NiPt6In (P4/mmm) by r²SCAN -> volume 15.3 A^3/atom
La2Ti2O7 (C2/m) by r²SCAN -> volume 16.5 A^3/atom; vs expt.: La2Ti2O7 (P21): volume 12.65 Å³/atom (diffraction)
Ga2SnO3 (Pm) by r2SCAN+rVV10 -> volume 13.5 A^3/atom
YAsO3 (Pnma) by HSE -> volume 13.8 A^3/atom
K2SnBrI3 (I4mm) by HSE -> volume 48.0 A^3/atom
PtNi (Pmmn) by CHGNet 0.3.0 (machine-learned potential) -> volume 13.4 A^3/atom
Hg4Te3S (R3m) by r2SCAN+rVV10 -> volume 32.4 A^3/atom
Ti3SiC (Cmcm) by r²SCAN -> volume 13.5 A^3/atom
velikite (Cu2HgSnS4) by r²SCAN -> volume 21.3 A^3/atom
LiAgZnBr4 (I-4) by TM -> volume 27.0 A^3/atom
orthorhombic La2CuO4 by r²SCAN -> volume 13.6 A^3/atom; vs expt.: volume 13.63 Å³/atom (diffraction)
HfSSe (P3m1) by rVV10 -> volume 24.2 A^3/atom
TiNb2SiGe5 (C2) by HSE03 -> volume 15.6 A^3/atom
zircon ScVO4 by HSE -> volume 11.7 A^3/atom; vs expt.: volume 11.79 Å³/atom (296 K, diffraction)
3R-LaCuO2, biaxially strained by +1.5% in the (11-20) plane by PET-MAD-S 1.6+D3(BJ) (machine-learned potential) -> volume 18.1 A^3/atom; vs expt.: unstrained LaCuO2 (R-3m): volume 18.10 Å³/atom (diffraction)
CoNi4Cu5 (C2/m) by r²SCAN -> volume 11.0 A^3/atom
Sr2Ir4Sn3Ge (P-4m2) by r²SCAN -> volume 21.5 A^3/atom
La2AgGa (P4/mmm) by r²SCAN -> volume 27.2 A^3/atom
MgMnCo4Au2N2 (I4/mmm) by r²SCAN -> volume 11.8 A^3/atom
Ga2Al2PBi3 (Amm2) by PET-OMat-S (machine-learned potential) -> volume 30.1 A^3/atom
W2AlB2 (P4/mbm) by r²SCAN -> volume 10.8 A^3/atom
Co2Ni8Ge (C2/m) by r²SCAN -> volume 10.8 A^3/atom
MoSi2-type AlAu2 (I4/mmm) by HSE -> volume 16.4 A^3/atom
TiSnPtSe6 (P312) by r2SCAN+rVV10 -> volume 24.2 A^3/atom
ZrTiSn2Se2 (P4mm) by r²SCAN -> volume 21.3 A^3/atom
CdGa2Te2Se2 (C2) by PET-OMat-S (machine-learned potential) -> volume 30.4 A^3/atom
CsPt2S3 (R-3m) by r2SCAN+rVV10 -> volume 25.2 A^3/atom
Ti4Bi2Sb5As (Amm2), biaxially strained by +2.4% in the (010) plane by PET-OMat-S (machine-learned potential) -> volume 22.9 A^3/atom
Sr3Pd2In9 (Immm) by r²SCAN -> volume 25.5 A^3/atom
cubic BAs (F-43m) by PET-OMat-S (machine-learned potential) -> volume 14.0 A^3/atom; vs expt.: volume 13.63 Å³/atom (diffraction)
Mg2STe (Cm) by SevenNet-l3i5 (machine-learned potential) -> volume 28.4 A^3/atom
tetragonal KO2 (I4/mmm) by RPBE -> volume 19.8 A^3/atom; vs expt.: volume 18.16 Å³/atom (diffraction)